GW (G0W0@LDA) run on B2NP in P-4m2, +4.5% strain applied along the [001] axis finished: theoretical band gap = 1.73 eV
DFT-HSE06 run on LuCuTe2 in R3m finished: theoretical band gap = 0.99 eV
DFT-HSE06 run on YP12I3 in P-1 finished: theoretical band gap = 0.86 eV
DFT-HSE06 run on CdSbSe2I in C2/m finished: theoretical band gap = 1.81 eV
r2SCAN+rVV10 run on NaAg3HfTe4 in P-43m finished: theoretical band gap = 2.00 eV
DFT-PBE run on FeTeSe in Pmn21, +2% biaxial strain in the (001) plane finished: theoretical band gap = 0.21 eV
DFT-HSE06 run on SrZn2P2 in P-3m1 finished: theoretical band gap = 1.47 eV; vs observed: optical gap = 1.7 eV (an indirect gap, at an unstated temperature, from a diffuse-reflectance Tauc plot, on a powder)
DFT-r2SCAN run on Na2BeSnS4 in I-4 finished: theoretical band gap = 2.90 eV